Computed values

formula, space group, system, theory, remark, result, measured
Cs2VCl4, I4/mmm, -, HSE06, -, computed band gap 4.1 eV, -
Ba2F4O3W, "Cc, monoclinic", -, r2SCAN, -, switching barrier upper bound 78.7 meV/atom; polar well depth upper bound 64.9 meV/atom; ideal switching field upper bound 56.2 MV/cm; non-polar reference's energy above the crystal 64.9 meV/atom, -
BaP, "C2/m, monoclinic", -, r2SCAN+rVV10, -, elastic constant (C11) 95.8 GPa; elastic constant (C12) 14.7 GPa; elastic constant (C13) 31.2 GPa; elastic constant (C22) 72.2 GPa; elastic constant (C23) 21.4 GPa; elastic constant (C33) 61.5 GPa, -
BrGeI, "Pmn21, orthorhombic", -, rVV10, -, lowest optical phonon at the zone centre (negative if imaginary) 35.65 cm⁻¹, -
Rb2YScTe4, P2/m, "Y vacancy, in the growth that favours it most", r2SCAN+rVV10 with HSE06 band edges, further charges may be stable, formation energy with Fermi level at valence band top (charge +1) 1.64 eV; formation energy with Fermi level at valence band top (charge -1) 3.12 eV; formation energy with Fermi level at valence band top (charge -2) 3.64 eV; formation energy with Fermi level at valence band top (charge -3) 4.66 eV, -
GeMgO5Si, "C2/c, monoclinic", -, r2SCAN, -, hole mass (normal to the bc plane) 1.4 m_e; hole mass (along c) 5.0 m_e; hole mass (along b) 21 m_e, -
AgK5O2Po, "P4/mmm, tetragonal", -, PBEsol, -, elastic Debye temperature 191.9 K, -
β-Ge2Mo, -, -, r2SCAN, -, volume 15 Å³/atom, Ge2Mo (Pnma): volume 15.65 Å³/atom (diffraction)
Rh6ScZr, "P4/mmm, tetragonal", -, PBEsol, -, lowest optical phonon at the zone centre (negative if imaginary) 111.0 cm⁻¹; resistivity from phonons at 300 K (in the basal plane) 15.85 μΩ cm; resistivity from phonons at 300 K (along c) 15.91 μΩ cm; electron-phonon coupling constant λ 0.435; electrons' mean free path at 300 K 5.649 nm, -
Ir8La3Sr, "R3m, rhombohedral", -, r2SCAN, -, resistivity times mean free path along worst axis 21.5 ×10⁻¹⁶ Ω m², -
Mg2TaAlB8, P6/mmm, -, LDA (VWN), -, computed band gap 0.0 eV, -
HfZrMoRh, P4mm, -, optB88-vdW, -, volume 18 Å³/atom, -
F6VZr, "Fm-3m, cubic", -, r2SCAN + SOC, -, "orbital moments (spins along c, Zr) -0.002 μB; orbital moments (spins along c, V) -0.029 μB; orbital moments (spins along a, Zr) 0.000 μB; orbital moments (spins along a, V) -0.029 μB", -
CuScTe2, "R3m, rhombohedral", -, r2SCAN+rVV10, -, "rms displacement at 298 K (Cu, c) 0.103 Å; rms displacement at 298 K (Cu, perpendicular to c) 0.124 Å; rms displacement at 298 K (Sc, c) 0.093 Å; rms displacement at 298 K (Sc, perpendicular to c) 0.108 Å; rms displacement at 298 K (Te, c) 0.092 Å; rms displacement at 298 K (Te, perpendicular to c) 0.100 Å", -
BaBiSn, "Cmcm, orthorhombic", -, r2SCAN+rVV10, -, states at Fermi level with spin-orbit coupling 0.38 per eV per atom, -
CPbY3, "Pm-3m, cubic", -, r2SCAN, -, Poisson's ratio (Hill average) 0.194; longitudinal speed of sound in a polycrystal 4.973 km/s; transverse speed of sound in a polycrystal 3.065 km/s; elastic Debye temperature 350.8 K, -
Mo3O12W, "Cm, monoclinic", under 6 GPa, r2SCAN, -, computed smallest direct gap 1.443 eV, -
hexagonal ILiO3, -, -, r2SCAN, -, bulk over shear modulus 1.52; longitudinal sound speed 3.88 km/s; transverse sound speed 2.30 km/s; mean sound speed 2.54 km/s; Debye temperature 319 K; minimum lattice thermal conductivity 0.84 W/(m K), "longitudinal speed of sound 3.864 km/s (hexagonal, 298 K, Hill average of measured adiabatic single-crystal elastic constants), transverse speed of sound 2.24 km/s (hexagonal, 298 K, Hill average of measured adiabatic single-crystal elastic constants), Debye temperature 311.2 K (hexagonal, 298 K, from elastic constants, Hill average of measured adiabatic single-crystal elastic constants)"
AgBiF4, "P4/mmm, tetragonal", -, PBEsol+D3(BJ), -, computed band gap 1.6 eV, -
Ag4Se4Ti, "I-42m, tetragonal", -, r2SCAN+rVV10, -, hole mass (in the ab plane) 0.95 m_e, -
Y3AgIn, Cmcm, -, r2SCAN, -, "electrons per atom (filled shells, In 5p) 2.7; band centre from the Fermi level (filled shells, In 5p) -1.81 eV", -
Al0.69Si0.31O1.655 glass, -, -, r2SCAN with HSE06's shift, a learned potential made the glass, computed Tauc gap 5.999 eV; refractive index at 633 nm 1.622, -
Co3NiO8, "R-3m, rhombohedral", -, r2SCAN+U+rVV10, -, volume 10 Å³/atom, -
Zr4C3H2, R-3m, -, r2SCAN, -, density 6.32 g/cm³; energy above competing phases -12 meV/atom; cohesive energy 6.55 eV/atom; states at Fermi level 0.13 per eV per atom, -
AuIn4Sb5, "Imm2, orthorhombic", -, HSE12s, -, density of states within about 0.2 eV of the Fermi level 0.371 states/eV per atom, -
AsIrZr, "F-43m, cubic", constrained to the TiIrAs lattice, HSE12s, -, computed band gap 2.3 eV, -
GeIn4Sb2Te, "I-42m, tetragonal", -, r2SCAN+rVV10, -, mean Bader charge (In) 0.57 e; mean Bader charge (Ge) -0.49 e; mean Bader charge (Sb) -0.55 e; mean Bader charge (Te) -0.67 e, -
Ir5Mg2Si2Sn, "P4/mbm, tetragonal", -, r2SCAN, -, resistivity times mean free path along worst axis 34.7 ×10⁻¹⁶ Ω m², -
C16H14CdO7, "P-1, triclinic", -, r2SCAN+rVV10, -, shear modulus 12.9 GPa; Young's modulus 33.5 GPa; Poisson ratio 0.30; density 2.11 g/cm³; hydrostatic bulk modulus 19.7 GPa; universal anisotropy index 6.5, -
Ca-ended CaTiO3 (010)/Cr (110) interface, -, -, r2SCAN+rVV10, this method failed a lab check: a work of adhesion's change between two substrates, work of separation 1.34 J/m²; work of adhesion (at most twice the metal's surface energy) 1.34 J/m²; contact angle 125 degrees, -
Pd5SbAs, P4/mmm, -, r2SCAN, -, bulk modulus 155 GPa, -
MgIrGa, I4mm, "+2% biaxial strain in the (001) plane, other dimensions held", r2SCAN, -, lowest optical phonon at the zone centre (negative if imaginary) 153.2 cm⁻¹, -